Simulation summary

Compound, Symmetry, System, Theory, Remark, Result, expt.
Ca3ScPS3, P4/mmm, (001) surface, r2SCAN, -, surface energy γ 0.47 J/m2, -
RhAu₂In₂Bi₂, C2/m, -, r2SCAN, -, N(E_F) including spin-orbit coupling 0.41 per eV per atom, -
LiNbO2F2, P21/c, -, r2SCAN shifted to the HSE06 gap, -, photon energy hν at the 1 per micron onset of direct absorption 5.18 eV; theoretical excess of the optical onset over the energy gap 0.09 eV; photon energy hν at the 10 per micron onset of direct absorption 5.22 eV; direct absorption coefficient at 589 nm 0.00 per μm; ideal PCE at 0.5 μm absorber thickness (direct transitions only) 0.0 %, -
Cs₇O₂I₃, Cmmm, -, r2SCAN+rVV10, -, heat of formation -1.50 eV atom⁻¹, -
BaLu₂O₄, Cmcm, -, HSE06, -, theoretical minimum direct band gap 4.465 eV, -
Cs₂O (cesium oxide), P3̄m1, -, r2SCAN+rVV10, -, m_e* (DOS) 0.39 m₀; N_c at room temperature 6.1e+18 cm^-3; energy separation to the next conduction band 2.11 eV; valence-band hole effective mass 1.8 m₀; valence-band density-of-states effective mass 5.6 m₀; effective density of states for holes at room temperature 3.4e+20 cm^-3, -
CsCdAs, P4/nmm, -, r2SCAN+rVV10, -, shear modulus 16 GPa; tensile modulus 39 GPa, -
niahite (NH₄MnPO₄·H₂O), -, -, r2SCAN+U+rVV10, -, Bader volume averaged over N sites 16.6 Å^3; Bader volume averaged over H sites 2.3 Å^3; Bader volume averaged over Mn sites 10.1 Å^3; Bader volume averaged over P sites 2.8 Å^3; Bader volume averaged over O sites 15.6 Å^3, -
FeCo₃B₄, Pm, -0.75% uniaxial strain along [010], PET-OMat-S (machine-learned potential), -, cell volume per atom 7.8 Å³/atom, -
ZrHSeCl, R3m, -, r2SCAN with spin–orbit coupling, -, magnitude of the valence-band spin splitting 190 meV; conduction-band spin splitting Δ_c 46 meV, -
LaBiCu₂O₂Te₂, P4mm, -, PBEsol, -, lowest zone-center optical phonon frequency (negative if imaginary) 37.63 cm⁻¹, -
La₄SnTe₃, I4/mmm, -, r2SCAN+rVV10, -, Bader volume averaged over La sites 24.9 Å^3; Bader volume averaged over Sn sites 45.3 Å^3; Bader volume averaged over Te sites 42.9 Å^3, -
MnPt₂Ni₂, C2/m, -, SevenNet-0 (machine-learned potential), not the ground state; without LO-TO splitting, highest phonon wavenumber at q = 0 (without LO–TO splitting) 226 cm⁻¹, -
ordered TlBr₀.₅Cl₀.₅, Fm3̄m, -, HSE06, -, theoretical E_g^dir 2.52 eV; theoretical SOC-corrected band gap 1.93 eV; theoretical lowest direct energy gap with spin–orbit effects 2.34 eV, -
Nb2O5, Pnma, -, r2SCAN, -, net magnetization 0.00 μB/atom, -
BaMg5Au2, Immm, -, r2SCAN, -, elastic stiffness constant C11 57.4 GPa; elastic stiffness constant C12 31.6 GPa; elastic stiffness constant C13 33.3 GPa; elastic stiffness constant C22 82.3 GPa; elastic stiffness constant C23 29.9 GPa; elastic stiffness constant C33 63.2 GPa, -
Ca₃HgF₈, Pm3̄m, -, r2SCAN, -, conduction-band effective mass 0.71 m₀, -
Co₄PdAl₅, P4/mmm, -, r2SCAN, -, electronic density of states near the Fermi level (within about 0.2 eV) 0.302 states/eV per atom, -
Ca₂MnTaO₆, P2₁/m, at 600 K, r2SCAN+U, -, "lattice thermal conductivity 2.8 W m-1 K-1; k_L (no isotope scattering) 2.8 W m-1 K-1; lattice thermal conductivity of a polycrystal with 100 nm grains 2.5 W m-1 K-1; lattice thermal diffusivity 0.85 mm²/s; constant-volume heat capacity 3.29 MJ/(m³ K); anharmonic linewidth/frequency (heat-capacity-weighted, %) 5.1", -
Pd₂CuIn, P4/mmm, -, r2SCAN, -, interband contribution to ε_2 at 3 eV 9.1; interband contribution to ε_2 at 5 eV 5.9, -
Nb2Mo2C3, C2/m, "Sc substituting for Nb, 1 in 8", HSE06, -, electronic density of states near the Fermi level (within about 0.4 eV) 0.293 states/eV per atom, -
PbCl₃F₄, P1̄, -, r2SCAN+rVV10, -, N(E_F) including spin-orbit coupling 0.19 per eV per atom, -
PbCd₂O₄, Pbam, -, r2SCAN, -, Pb 6s electron count per atom (filled states) 0.9; VBM-referenced center of mass of the occupied Pb 6s partial DOS -6.78 eV; Pb 6p electron count per atom (filled states) 0.9; VBM-referenced center of mass of the occupied Pb 6p partial DOS -3.12 eV; Cd 4d electron count per atom (filled states) 9.9; VBM-referenced center of mass of the occupied Cd 4d partial DOS -6.43 eV, -
MgZnW2N4, P-3m1, -, r2SCAN, -, nearest-neighbour bond length d(W–N) 2.12 angstrom; nearest-neighbour bond length d(Mg–N) 2.19 angstrom; nearest-neighbour bond length d(Zn–N) 2.20 angstrom, -
TaMoCN, Imm2, -, r2SCAN, -, nearest-neighbour bond length d(Mo–C) 2.20 angstrom; nearest-neighbour bond length d(Ta–N) 2.20 angstrom, -
Ni₅Al₃Ge₂, Cmcm, -, r2SCAN, -, cell volume per atom 12.7 Å³/atom, -
K₂OsCdH₆, P3̄m1, -, r2SCAN with spin–orbit coupling, -, magnitude of the valence-band spin splitting 0.00 meV; VB spin-splitting coefficient α 0.00 eV Å; conduction-band spin splitting Δ_c 0.00 meV; linear spin-splitting coefficient of the conduction band 0.00 eV Å, -
MgVO₃, Cmcm, -, r2SCAN, -, cell volume per atom 13.9 Å³/atom, MgVO3 (Cmmm): volume 13.88 Å³/atom (diffraction)
Ti₆CN₂, C2/m, -, r2SCAN, -, heat of formation -1.20 eV atom⁻¹, -
La₅Ag₂Zn, I4/mcm, -, r2SCAN, -, saturation magnetization 0.028 T; electron spin polarisation at ε_F 8 %, -
Tl₂SrPu₃O₁₂, P1̄, -, r2SCAN+U, -, total spin mag. moment incl. SO coupling 1.87 μB per formula unit, -
CaY₂PtO₆, P2₁/c, -, r2SCAN, -, m_e* (DOS) 7.2 m₀; N_c at room temperature 4.8e+20 cm^-3; energy separation to the next conduction band 0.00 eV; valence-band hole effective mass 1.8 m₀; valence-band density-of-states effective mass 1.7 m₀; effective density of states for holes at room temperature 5.6e+19 cm^-3, -